DFT results

crystal & symmetry & system & method & remark & result & expt. \\
\hline
potassium sodium niobate & Amm2, #38 & - & r2SCAN & - & density ρ 4.49 g cm⁻³; energy relative to the most stable decomposition products 12 meV atom⁻¹; crystal binding energy relative to isolated atoms 5.93 eV per atom & Na0.5K0.5NbO3 (alloy, Amm2): density 4.46 g/cm³ (ceramic, hot pressed, 98.9% dense) \\
Bi$_{6}$PbO$_{12}$ & P$\bar{1}$, #2 & (001) facet & r2SCAN & - & surface ionisation energy 4.86 eV & - \\
C$_{12}$H$_{26}$S$_{2}$ & P$\bar{1}$, #2 & - & r2SCAN+rVV10 & - & occupation n_2p per C atom 3.2; occupation n_1s per H atom 0.7; hydrogen 1s band centre (filled states only, valence band top at zero) -5.05 eV; occupation n_3p per S atom 4.4; sulfur 3p band centre (filled states only, valence band top at zero) -2.49 eV & - \\
Mn$_{8}$Ge & I4/mmm, #139 & biaxially strained by +0.8% in the (001) plane & HSEsol & - & calculated band gap 0.00 eV & - \\
Ir$_{2}$Rh$_{2}$Ni & Immm, #71 & 193Ir Mössbauer parameters & r2SCAN & - & iridium isomer shift referenced to metallic iridium 0.67 mm/s & - \\
PdIrCo$_{2}$ & R$\bar{3}$m, #166 & - & r2SCAN & - & site-projected magnetic moment of Co 2.16 μB; site-projected magnetic moment of Ir 0.58 μB; site-projected magnetic moment of Pd 0.30 μB & - \\
In$_{2}$Ba$_{3}$P$_{4}$ & C2/c, #15 & Ba antisite on the In site, at the chemical potential limit most favorable to the defect & r2SCAN+rVV10 with HSE06 band edges & - & formation energy E$_{f}$ of the defect with charge +1 for a Fermi level at the top of the valence band 1.54 eV; formation energy E$_{f}$ of the defect with charge -1 for a Fermi level at the top of the valence band 2.83 eV & - \\
AlF$_{3}$(11$\bar{2}$0) covered by NiAl(110) & - & - & r2SCAN+rVV10 & this method failed a lab check: a work of adhesion's change between two substrates & work of separation (WoS) 0.430 J m⁻²; W$_{ad}$ (capped at 2γ_metal) 0.435 J m⁻²; contact angle θ 141 ° & - \\
oxygen difluoride & Imm2, #44 & - & r2SCAN+rVV10 & - & B$_{0}$ 9 GPa & - \\
NiMn$_{3}$Zr$_{2}$ & R$\bar{3}$m, #166 & - & r2SCAN & - & density ρ 7.04 g cm⁻³; energy relative to the most stable decomposition products 0 meV atom⁻¹; crystal binding energy relative to isolated atoms 4.53 eV per atom; total density of states (TDOS) at E$_{F}$ 0.55 per eV per atom & - \\
orthorhombic ZnSiN2 & Pna21 & holes & r2SCAN + spin-orbit coupling & - & peak thermoelectric power factor per relaxation time at room temperature 31 ×10¹⁰ W/(m K² s); peak thermoelectric power factor per relaxation time at 600 K 57 ×10¹⁰ W/(m K² s); peak thermoelectric power factor per relaxation time at 900 K 65 ×10¹⁰ W/(m K² s) & - \\
Ru$_{2}$Ca$_{2}$B$_{2}$C & C2/m, #12 & - & r2SCAN & - & shear modulus G 46.9 GPa; Young's modulus of elasticity 119 GPa; Poisson coefficient 0.27; density ρ 4.77 g cm⁻³; inverse volume compressibility 85.7 GPa; universal anisotropy 0.86 & - \\
La2SnGe & P21/m & - & r2SCAN & - & D(E$_{F}$) 0.72 per eV per atom & - \\
I41/amd YVO4(100) on R-3m KSmS2(0001) & - & - & r2SCAN+rVV10 with HSE06 band edges & 4f levels left out & valence band offset (film relative to the substrate) -3.88 eV; conduction band offset (film relative to the substrate) -2.52 eV & - \\
Sb$_{4}$O$_{2}$S$_{2}$TeSe & P$\bar{1}$, #2 & ordered, space group P$\bar{1}$, 100% unlike pairs & LC-ωPBE & doubtful: it includes the strain energy of another functional's geometry & ΔE relative to the Cm configuration 1.016 meV atom⁻¹ & - \\
SnCu$_{3}$F$_{8}$ & C222, #21 & (101) facet, top layer CuF$_{2}$, then CuSnF$_{4}$ & r2SCAN & - & Cu surface-atom displacement along the outward normal, referenced to the slab center -0.03 Å & - \\
Bi$_{2}$Sr$_{2}$Ra & P$\bar{3}$m1, #164 & - & r2SCAN+rVV10 & - & ⟨q$_{Bader}$⟩(Ra) 1.33 e; ⟨q$_{Bader}$⟩(Sr) 1.35 e; ⟨q$_{Bader}$⟩(Bi) -2.02 e & - \\
NiP4O11 & P-1 & - & r2SCAN+U & - & atomic volume 12.2 Å3/atom & volume 12.17 Å³/atom (diffraction) \\
CsTlW2O8 & P-3m1 & - & r2SCAN & - & energy above hull (E$_{hull}$) 66 meV atom⁻¹; crystal binding energy relative to isolated atoms 5.45 eV per atom; density ρ 5.46 g cm⁻³; formation energy per atom including spin-orbit coupling -1.978 eV per atom & - \\
PtNaO$_{6}$I & P312, #149 & - & MACE-MPA-0 (machine-learned potential) & - & G$_{VRH}$ 27.76 GPa; Hill Young's modulus E$_{H}$ 69.12 GPa; c$_{11}$ 162.5 GPa; c$_{12}$ 60.55 GPa; c$_{13}$ 18.08 GPa; c$_{33}$ 30.87 GPa & - \\
BaAg2SiSe4 & I222 & - & r2SCAN+rVV10 & - & ⟨q$_{Bader}$⟩(Ag) 0.30 e; ⟨q$_{Bader}$⟩(Ba) 1.49 e; ⟨q$_{Bader}$⟩(Si) 2.23 e; ⟨q$_{Bader}$⟩(Se) -1.08 e & - \\
GeSeS & P2$_{1}$/c, #14 & at T = 300 K & r2SCAN+rVV10 & - & median mean free path (MFP) of heat-conducting phonons 28 nm; median v$_{g}$ of heat-carrying phonons 1.6 km/s; median lifetime of heat-carrying phonons 16 ps & - \\
Li5CuAl2 & R3m & spin-orbit: if heavy & isotropic Eliashberg theory in r2SCAN & - & superconducting transition temperature from isotropic Eliashberg theory 1.8 K & - \\
NbMoRuC & P-6m2 & (11-20) surface, 6.0 Å film & r2SCAN+D3(BJ)-ATM & - & vacuum work function 4.05 eV & - \\
trigonal antimony triiodide & - & - & HSE06 & - & calculated band gap 3.01 eV & band gap 2.2 eV \\
Ga3AlN4 & Pm & - & r2SCAN shifted to the HSE06 gap & - & long-wavelength index of refraction 2.16; high-frequency relative permittivity 4.67; n(589 nm) 2.22; long-wavelength birefringence 0.028; birefringence Δn at 589 nm 0.031; Abbe number 29 & - \\
La3Co7Cu2 & R-3m & - & r2SCAN & - & smallest cobalt–cobalt separation d$_{min}$ 2.47 Å; minimum cobalt–copper bond distance d$_{min}$ 2.53 Å; minimum lanthanum–copper bond distance d$_{min}$ 2.88 Å; minimum lanthanum–cobalt bond distance d$_{min}$ 2.95 Å & - \\
MgO & Fm-3m & N on O's site next to Ti on Mg's site & HSE06 & shallow levels aren't counted & maximum stable charge 2 e; minimum stable charge -1 e & - \\
Zn$_{3}$Pt$_{2}$Sc$_{4}$ & P$\bar{3}$m1, #164 & - & r2SCAN & - & ΔH$_{f}$ -0.79 eV per atom & - \\
Sn$_{3}$Zn$_{4}$Ca & P4/mmm, #123 & - & r2SCAN & - & size of the Zn NMR quadrupolar coupling C$_{Q}$ 5.36 MHz; highest Zn NQR frequency 1.54 MHz & - \\
BaCaGeO4 & P21/m & holes & r2SCAN + spin-orbit coupling & - & thermopower at room temperature for a doping level of 1e+18 cm⁻³ 713 μV K⁻¹; thermopower at room temperature for a doping level of 1e+19 cm⁻³ 514 μV K⁻¹; thermopower at room temperature for a doping level of 1e+20 cm⁻³ 316 μV K⁻¹; thermopower at room temperature for a doping level of 1e+21 cm⁻³ 117 μV K⁻¹ & - \\
In$_{4}$IrRuSr$_{2}$ & Amm2, #38 & - & r2SCAN & - & atomic volume 24.3 Å3/atom & - \\